First-principles data

We ran r²SCAN on Ta4InAlC2 (tantalum indium aluminum carbide) (P-6m2) and found that its In-site V_zz is -18.6 ×10²¹ V/m², its EFG asymmetry parameter η at the In site is 0.00, its In NQCC (absolute value) is 347 MHz, its frequency of the uppermost In NQR line is 57.9 MHz, its Al-site V_zz is -4.07 ×10²¹ V/m² and its EFG asymmetry parameter η at the Al site is 0.00.
We ran r2SCAN+SOC on the (10-11) surface of Ta-Cr compound Ta12Cr (R-3m) (9.2 Å thick film) and found that its electron work function is 4.1 eV.
When TiTaB4 (titanium tantalum boride) (I-4m2) is calculated with r²SCAN, the Ti 3d PDOS at E_F (states/eV/Ti atom) is 0.59, the Ta 5d PDOS at E_F (states/eV/Ta atom) is 0.38 and the B 2p PDOS at E_F (states/eV/B atom) is 0.069.
Measurements on LaCuO2 (R-3m) find a volume of 18.10 Å³/atom (diffraction). When 3R-LaCuO2 is calculated with r2SCAN0, the mean atomic volume is 18 Å³/atom.
When Rb2NaAlF6 (rubidium sodium aluminum fluoride) (P-3m1) is calculated with r²SCAN, the mean atomic volume is 17 Å³/atom.
When TlIn(SeO4)2 (C2/m) is calculated with r²SCAN, the indium 5p occupation number per atom is 0.7, the centroid of the occupied In 5p PDOS (E_VBM = 0) is -4.66 eV, the selenium 4p occupation number per atom is 1.4, the centroid of the occupied Se 4p PDOS (E_VBM = 0) is -5.34 eV, the oxygen 2p occupation number per atom is 4.8 and the centroid of the occupied O 2p PDOS (E_VBM = 0) is -2.25 eV.
When the Ni-Pt-Cu compound Ni3PtCu (C2/m) is calculated with r²SCAN, the ρλ product along the least favorable axis is 12.7 ×10⁻¹⁶ Ω m² and the degree of transport spin polarisation is 44 %.
When Ca7Ge3N2 (Cmmm) is calculated with HSE06, the calculated band gap is 0.0 eV.